Computed values

Within DFT-r2SCAN, the (01-11) surface of Ce2(CN2)N2 [P-3m1] is found to have a surface energy γ of 0.69 J/m2.
Within r2SCAN+rVV10, Ag2S3 [#43] is found to have a hole effective mass along [100] of 0.31 m_e, a hole effective mass along c of 0.89 m_e and a hole effective mass along the b axis of 0.92 m_e.
B2 YbRh(1 1 0) (terminated by YbRh over YbRh) was studied in DFT-r2SCAN, where its displacement of surface ytterbium atoms away from the middle of the slab equals 0.09 Å and its displacement of surface rhodium atoms away from the middle of the slab equals -0.21 Å.
Within DFT-HSE06, Sc6C2OS3 [C2/m] is found to have a computed band gap of 0.00 eV.
Sc4Ru3Pt [#166] was studied in DFT-r2SCAN, where its imaginary part of the interband dielectric function at 0.5 eV equals 30, its imaginary part of the interband dielectric function at 0.75 eV equals 11, its imaginary part of the interband dielectric function at 1 eV equals 16, its imaginary part of the interband dielectric function at 1.25 eV equals 12, its imaginary part of the interband dielectric function at 1.5 eV equals 15 and its imaginary part of the interband dielectric function at 2 eV equals 12.
Within TASK, ordered AlP0.75Sb0.25 [#38] (uniaxially strained by -3.6% along [100]) is found to have a computed smallest valence-to-conduction band gap at the same k-point of 0.923 eV.
Within r2SCAN+rVV10, Rb3CuO2 [#92] is found to have a volume of 22.8 Å³/atom. Measurements on Rb3CuO2 (P21/c) find a volume of 23.79 Å³/atom (diffraction).
Within r2SCAN+rVV10, Rb3Sc3SnSe8 [#166] is found to have an average Bader volume of Rb of 28.1 Å3, an average Bader volume of Sc of 10.8 Å3, an average Bader volume of Sn of 17.1 Å3 and an average Bader volume of Se of 35.8 Å3.
Li4PrEr3Te8 [R-3m] was studied in r2SCAN+rVV10 (remark: 4f levels left out), where its formation energy relative to the convex hull equals 9 meV per atom, its ρ equals 6.15 g/cm3 and its spin-orbit-corrected formation energy per atom equals -1.494 eV atom⁻¹.
CALYO [#107] was studied in DFT-r2SCAN, where its density of states effective mass for electrons equals 0.60 m_e, its effective density of states at the conduction band edge at 300 K equals 1.2e+19 per cm³, its gap to the next-higher conduction band equals 1.47 eV, its effective mass of holes equals 1.2 m_e, its density of states effective mass of holes equals 3.2 m_e and its N_v at 300 K equals 1.4e+20 per cm³.
Within DFT-HSE06, Ca2Mn2O5 [#55] is found to have a computed min. direct gap of 3.48 eV.
Within r2SCAN+D3(BJ), NiNb2S4Te2 [#12] is found to have a volume of 21.2 Å³/atom.
The (010) surface of beta-Mg2P2O7 [C2/m] (ending in Mg over 2 O) was studied in DFT-r2SCAN, where its displacement of surface magnesium atoms away from the middle of the slab equals -0.28 Å.
PdPtCuGe [#216] was studied in DFT-r2SCAN, where its Pd 4d partial density of states at the Fermi level per eV per Pd atom equals 0.34, its Pt 5d partial density of states at the Fermi level per eV per Pt atom equals 0.40, its Cu 3d partial density of states at the Fermi level per eV per Cu atom equals 0.14, its Ge 4s partial density of states at the Fermi level per eV per Ge atom equals 0.16 and its Ge 4p partial density of states at the Fermi level per eV per Ge atom equals 0.45.
Within DFT-r2SCAN, RhPd2 [#71] is found to have a Fermi-level density of states of 0.69 per eV per atom.
CaMn6SiO12 [#142] was studied in r2SCAN+U, where its formation energy relative to the convex hull equals 0.0 meV per atom and its ρ equals 4.59 g/cm3. When it is measured, the density is 4.65 g/cm³ (neltnerite, X-ray cell).
SrCa2MgF8 [#10] was studied in r2SCAN + SOC, where its r²SCAN bandgap including SOC equals 7.46 eV.
Within DFT-HSE06, BaFe4O7 [#176] is found to have a computed band gap of 3.29 eV.
Ca2CoRh2 [#71] was studied in r2SCAN + SOC, where its Co orbital magnetic moment (spin quantization axis along a) equals 0.094 μ_B.
Zr2Pd3In [#164] was studied in DFT-r2SCAN, where its average net Bader charge per Zr atom equals 1.69 e, its average net Bader charge per Pd atom equals -1.19 e and its average net Bader charge per In atom equals 0.18 e.
RbCdCl2Br [#123] (uniaxially strained by +1% along [001]) was studied in CHGNet 0.3.0 (machine-learned potential), where its strain energy per atom equals 0.292 meV per atom and its uniaxial stress (tension positive) equals 0.279 GPa.
Within an estimate of Ce³⁺'s light (r2SCAN+U ΔSCF and a learned potential's force constants), Li4Ca3Si2N6 [C2/m] is found to have an estimated Stokes shift of the Ce³⁺ emission of 0.31 eV and an estimated FWHM of each of the two Ce³⁺ emission bands at 300 K of 235 meV.
ZrPt2Se3Te3 [#156] was studied in r2SCAN+D3(BJ), where its volume equals 24.4 Å³/atom.
CuAuZn5 [#74] was studied in DFT-r2SCAN, where its imaginary part of the interband dielectric function at 0.5 eV equals 61, its imaginary part of the interband dielectric function at 0.75 eV equals 38, its imaginary part of the interband dielectric function at 1 eV equals 38, its imaginary part of the interband dielectric function at 1.25 eV equals 32, its imaginary part of the interband dielectric function at 1.5 eV equals 35 and its imaginary part of the interband dielectric function at 2 eV equals 29.
Within DFT-r2SCAN, Y12Co6Pb [Im-3] is found to have a 11 component of the elastic stiffness tensor in Voigt notation of 103 GPa, a 12 component of the elastic stiffness tensor in Voigt notation of 30.8 GPa and a 44 component of the elastic stiffness tensor in Voigt notation of 33.9 GPa.
Sn3SeTe2 [P-3m1] was studied in DFT-r2SCAN, where its softest optical mode frequency at q = 0 (negative if unstable) equals -48.32 cm-1.
Within DFT-r2SCAN, Cu4AuGe [#74] is found to have a number of 4p electrons per germanium atom in filled states of 3.1 and a Ge 4p-band center vs. E_F (occupied states) of -4.31 eV.
Within r2SCAN+rVV10, Zn2PAt [#122] is found to have an ab-plane hole mass of 0.52 m_e and a hole effective mass along c of 0.64 m_e.
Within r2SCAN+U shifted to the HSE06 gap, ScTiO3 [#148] is found to have a long-wavelength index of refraction of 2.23, an optical permittivity ε_opt of 4.98, a real refractive index (589 nm) of 2.46, a long-wavelength refractive-index anisotropy of 0.028, a Δn(589 nm) of 0.104 and an energy at which direct absorption first reaches 1 per micrometre of 2.46 eV.
CuAgZn2 [#123] was studied in DFT-r2SCAN, where its volume-specific absorption cross-section σ_abs/V of a small sphere in H₂O (400–700 nm) equals 24 μm²/μm³ and its volume-specific absorption cross-section σ_abs/V of a small sphere in H₂O (700–1350 nm) equals 0.81 μm²/μm³.
LaAg2SbSe4 [#74] was studied in r2SCAN+rVV10, where its average electron effective mass equals 0.23 m_e.
C11H10O3N2S [#8] was studied in DFT-HSE06, where its computed min. direct gap equals 5.21 eV and its computed band gap including spin-orbit coupling equals 5.16 eV.